First-principles data

crystal & symmetry & system & functional & remark & result & observed \\
\hline
BN & R-3m & - & rev-vdW-DF2 & - & volume per atom 8.9 A^3/atom & BN (F-43m): volume 5.91 Å³/atom (diffraction) \\
double perovskite Ca$_{2}$O$_{6}$SbSc & - & Si$_{\mathrm{Sb}}$ & r2SCAN with HSE06 band edges & further charges may be stable & E$_{ZPL}$ (electron capture, initial charge 0) 4.18 eV; reorganisation energy λ for electron capture by a centre of charge 0 1.29 eV; avg. phonon energy (e⁻ capture at q = 0) 65 meV; lower limit of the Huang-Rhys parameter for electron capture at q = 0 19.7; classical CC-diagram barrier to nonradiative electron trapping by a defect of charge 0 1.63 eV; peak emission energy E$_{em}$ for electron capture at charge 0 (if radiative) 2.89 eV & - \\
Ba$_{3}$LaN$_{8}$Ti$_{2}$Zr$_{2}$ & Pm, no. 6 & - & r2SCAN+rVV10, from the optical spectrum & - & plasma frequency ω$_{p}$ of the free electrons 1.57 eV & - \\
AlBiMg$_{6}$ & Amm2, no. 38 & - & r²SCAN & - & calculated band-gap energy 0.00 eV & - \\
CdSSe$_{5}$Zn$_{5}$ & Cm, no. 8 & - & HSE06 & - & calculated band-gap energy 2.39 eV & - \\
Hf2Ir3Sn2 & R3m & - & r²SCAN & - & Hf 5d electron count per atom (filled states) 2.9; occupied Hf 5d band center relative to the Fermi level -3.70 eV; Ir 5d electron count per atom (filled states) 8.1; occupied Ir 5d band center relative to the Fermi level -3.74 eV; Sn 5s electron count per atom (filled states) 1.3; occupied Sn 5s band center relative to the Fermi level -9.17 eV & - \\
BaPt2As2 & P21/m & - & r²SCAN & - & colour parameter L* 71; CIELAB a* (+ red, − green) 3; CIELAB b* 12; colour coordinate C* (CIELAB) 12 & - \\
AuGeAs2 & C2/m & +2% biaxial strain in the (100) plane & MACE-MPA-0 (machine-learned potential) & - & lowest q = 0 optical phonon frequency ν$_{opt}$ (minus sign if imaginary) 51.27 cm^-1 & - \\